crystal  space group  system  measured  functional  remark  result
GaZrF5  P21/c, monoclinic  -  -  r²SCAN  -  mean Bader charge (Ga) 0.90 e; mean Bader charge (Zr) 2.91 e; mean Bader charge (F) -0.76 e
zircon-type YbAsO4  -  -  volume = 12.64 Å³/atom (293 K, diffraction)  r²SCAN  -  volume 13 Å³/atom
antifluorite Mg2Sn  -  magnesium self-interstitial (Mg_i), in the growth that favours it most  -  r2SCAN with HSE06 band edges  further charges may be stable  formation energy with Fermi level in mid gap 0.93 eV
corundum-type Mg4Ta2O9  P-3c1  -  -  r²SCAN  -  bulk over shear modulus 1.90; longitudinal sound speed 6.69 km/s; transverse sound speed 3.72 km/s; mean sound speed 4.14 km/s; Debye temperature 559 K; minimum lattice thermal conductivity 1.6 W/(m K)
Ti4AgGaC2  P63/mmc, hexagonal  -  -  r²SCAN  -  plasma frequency 3.14 eV; rms Fermi velocity 3.30 ×10⁵ m/s; resistivity times mean free path 18.6 ×10⁻¹⁶ Ω m²; lowest plasma frequency 1.55 eV; highest plasma frequency 3.68 eV; resistivity times mean free path along best axis 13.9 ×10⁻¹⁶ Ω m²
Co2CrAl  Fm-3m, cubic  -  -  r²SCAN  -  mean Bader basin volume (Co) 15.0 Å³; mean Bader basin volume (Cr) 10.2 Å³; mean Bader basin volume (Al) 5.2 Å³
AlGaSb2 (001) contacted by V  -  -  -  r2SCAN with HSE06 band edges  this method failed a lab check: a barrier's change between two contacts on one III–V crystal; this method failed a lab check: a barrier's change between two nitrides or other such compounds on Si or Ge  electron barrier 0.514 eV; hole barrier 0.334 eV
amorphous Si71Y29 oxynitride with 39% N  -  -  -  r2SCAN with HSE06's shift  a learned potential made the glass  calculated Tauc gap 4.772 eV; refractive index at 633 nm 1.860
Sc8CoGa2  C2/m, monoclinic  -  -  r²SCAN  -  electrons per atom (filled shells, Ga 4p) 2.9; band centre from the Fermi level (filled shells, Ga 4p) -2.07 eV
C10H10Cl4MnN2  C2/c, monoclinic  (20-1) surface, H-terminated, with CH beneath, from the bulk band edges  -  HSE06  -  surface ionization energy 6.0 eV
ZnAu2F8  P21/c, monoclinic  zinc antisite on the gold site (Zn_Au)  -  r2SCAN with HSE06 band edges  further charges may be stable  zero phonon line (electron capture at charge 0) 1.63 eV; relaxation energy (electron capture at charge 0) 0.56 eV; mean phonon energy (electron capture at charge 0) 60 meV; lower bound on the Huang Rhys factor (electron capture at charge 0) 9.4; classical barrier to nonradiative capture (electron capture at charge 0) 0.50 eV; emission peak if radiative (electron capture at charge 0) 1.06 eV
Ag2Sc2SSe3  C2, monoclinic  -  -  r²SCAN  -  highest zone-centre vibration of the computed cell 342.8 cm⁻¹